Computed values

GdPt2In (space group P63/mmc) by r²SCAN (remark: the magnetic order is undecided) -> maximum magnetic moment on an individual atom 7.07 μB, magnetisation μ_0M 1.03 T, modulus of the electron spin polarization P(E_F) 12 %, energy by which FM order is favored over the best competing order 2 meV per magnetic atom
Mn2Co4GaSb (space group P4/mmm) by r²SCAN -> maximum magnetic moment on an individual atom 3.39 μB, magnetisation μ_0M 1.20 T, modulus of the electron spin polarization P(E_F) 54 %, energy by which FM order is favored over the best competing order 127 meV per magnetic atom
NiMn12Cl21F5 (space group P1) by r2SCAN+U+rVV10 -> maximum magnetic moment on an individual atom 4.48 μB, magnetisation μ_0M 0.81 T, energy by which FM order is favored over the best competing order -10 meV per magnetic atom
FeOsO4 (space group C2/m) by r2SCAN+U -> maximum magnetic moment on an individual atom 3.87 μB, magnetisation μ_0M 0.00 T, modulus of the electron spin polarization P(E_F) 0.0 %, energy by which FM order is favored over the best competing order -11 meV per magnetic atom
Gd1 Pt2 Sn1 (space group P6₃/mmc) by PBE -> maximum magnetic moment on an individual atom 6.96 μB, magnetisation μ_0M 0.00 T, modulus of the electron spin polarization P(E_F) 0.0 %, energy by which FM order is favored over the best competing order -1 meV per magnetic atom
FeCrO₄ (iron(II) chromate) (space group Pc) by r2SCAN+U -> maximum magnetic moment on an individual atom 3.86 μB, magnetisation μ_0M 0.00 T, energy by which FM order is favored over the best competing order -27.3 meV per magnetic atom
Al1 Cu1 Ti1 (space group Imma) by r²SCAN -> maximum magnetic moment on an individual atom 0.97 μB, magnetisation μ_0M 0.35 T, modulus of the electron spin polarization P(E_F) 15 %, energy by which FM order is favored over the best competing order 31 meV per magnetic atom
Mn2 Na3 Ni1 P3 (space group Cmme) by r²SCAN -> maximum magnetic moment on an individual atom 3.46 μB, magnetisation μ_0M 0.00 T, modulus of the electron spin polarization P(E_F) 0.0 %, energy by which FM order is favored over the best competing order -270 meV per magnetic atom
bismutohauchecornite (Bi₂Ni₉S₈) by r2SCAN+rVV10 (remark: the magnetic order is undecided) -> maximum magnetic moment on an individual atom 0.31 μB, magnetisation μ_0M 0.00 T, modulus of the electron spin polarization P(E_F) 0.0 %, energy by which FM order is favored over the best competing order -1 meV per magnetic atom
orthorhombic perovskite CeMnO₃ by r²SCAN -> maximum magnetic moment on an individual atom 3.48 μB, magnetisation μ_0M 0.96 T, modulus of the electron spin polarization P(E_F) 100 %, energy by which FM order is favored over the best competing order 4.1 meV per magnetic atom
F8 Fe1 Ti1 (space group Cmmm) by r2SCAN+U+rVV10 -> maximum magnetic moment on an individual atom 3.18 μB, magnetisation μ_0M 0.00 T, energy by which FM order is favored over the best competing order -111 meV per magnetic atom
Gd2 Hf1 N4 Ta1 (space group P2/m) by PBE -> maximum magnetic moment on an individual atom 6.77 μB, magnetisation μ_0M 1.54 T, modulus of the electron spin polarization P(E_F) 18 %, energy by which FM order is favored over the best competing order 4 meV per magnetic atom
MnCl₂ (manganese(II) chloride) (space group Pbcn) by r2SCAN+U+rVV10 -> maximum magnetic moment on an individual atom 4.47 μB, magnetisation μ_0M 0.00 T, energy by which FM order is favored over the best competing order -34 meV per magnetic atom
Mn2 O6 Sn1 V1 (space group P1) by r2SCAN+U -> maximum magnetic moment on an individual atom 4.16 μB, magnetisation μ_0M 0.00 T, energy by which FM order is favored over the best competing order -4.6 meV per magnetic atom
Ac1 Eu1 O3 (space group Pnma) by r²SCAN -> maximum magnetic moment on an individual atom 5.94 μB, magnetisation μ_0M 0.84 T, energy by which FM order is favored over the best competing order 2 meV per magnetic atom
Ca1 F5 Fe1 (space group C2/c) by r2SCAN+U+rVV10 -> maximum magnetic moment on an individual atom 4.05 μB, magnetisation μ_0M 0.00 T, energy by which FM order is favored over the best competing order -38 meV per magnetic atom
Mn3Fe5As4 (space group P4mm) by r²SCAN -> maximum magnetic moment on an individual atom 3.86 μB, magnetisation μ_0M 0.66 T, modulus of the electron spin polarization P(E_F) 27 %, energy by which FM order is favored over the best competing order -95 meV per magnetic atom
RuSb (space group P6/mmm) by r²SCAN (remark: the magnetic order is undecided) -> maximum magnetic moment on an individual atom 0.11 μB, magnetisation μ_0M 0.04 T, modulus of the electron spin polarization P(E_F) 32 %, energy by which FM order is favored over the best competing order 1 meV per magnetic atom
Cs4 Fe1 I2 S2 (space group C2/m) by r2SCAN+rVV10 -> maximum magnetic moment on an individual atom 2.98 μB, magnetisation μ_0M 0.00 T, energy by which FM order is favored over the best competing order -357 meV per magnetic atom
Fe1 I4 Rb2 (space group P2₁) by r²SCAN -> maximum magnetic moment on an individual atom 3.45 μB, magnetisation μ_0M 0.00 T
monoclinic lanthanum nickel manganite by r2SCAN+U -> maximum magnetic moment on an individual atom 2.73 μB, magnetisation μ_0M 0.50 T, energy by which FM order is favored over the best competing order 12.7 meV per magnetic atom; vs measured: net moment = 0.495 μB/atom (roughly, at 5 K, from the saturation magnetisation, on a polycrystal); La2NiMnO6 (double perovskite): ordered moment = 3 μB (ceramic, for Mn, neutron diffraction)
Ag6 F9 V2 (space group C2/c) by r2SCAN+U (remark: the magnetic order is undecided) -> maximum magnetic moment on an individual atom 1.48 μB, magnetisation μ_0M 0.19 T, modulus of the electron spin polarization P(E_F) 72 %, energy by which FM order is favored over the best competing order 0.0 meV per magnetic atom
Fe1 I4 Li1 (space group P4̄2c) by r2SCAN+rVV10 -> maximum magnetic moment on an individual atom 3.71 μB, magnetisation μ_0M 0.00 T, energy by which FM order is favored over the best competing order -15 meV per magnetic atom
CsCl-type TaRu by r²SCAN (remark: the magnetic order is undecided) -> maximum magnetic moment on an individual atom 0.51 μB, magnetisation μ_0M 0.20 T, modulus of the electron spin polarization P(E_F) 59 %, energy by which FM order is favored over the best competing order 4 meV per magnetic atom